Rb$_2$PdPt$_2$Te$_4$ (Fmmm, No. 69) by evGW0 from PBE => lowest direct quasiparticle bandgap at the evGW₀ level 1.20 eV
NaBa(CO3)F (P-6m2) by evGW0 from PBE => lowest direct quasiparticle bandgap at the evGW₀ level 7.03 eV
Li2MgSnTe4 (I-42m) by evGW0 from r2SCAN => lowest direct quasiparticle bandgap at the evGW₀ level 2.53 eV
Zn$_2$VN$_3$ (Cmc2$_1$, No. 36) by evGW0 from r2SCAN => lowest direct quasiparticle bandgap at the evGW₀ level 2.90 eV [expt.: Zn2VN3 (alloy, P63mc): band gap = 2.15 eV (film, optical transmittance edge)]
Tl$_3$SbTe$_3$ (P1, No. 1) by evGW0 from PBE => lowest direct quasiparticle bandgap at the evGW₀ level 1.15 eV
OsPTe (P2$_1$/c, No. 14) by evGW0 from r2SCAN => lowest direct quasiparticle bandgap at the evGW₀ level 2.06 eV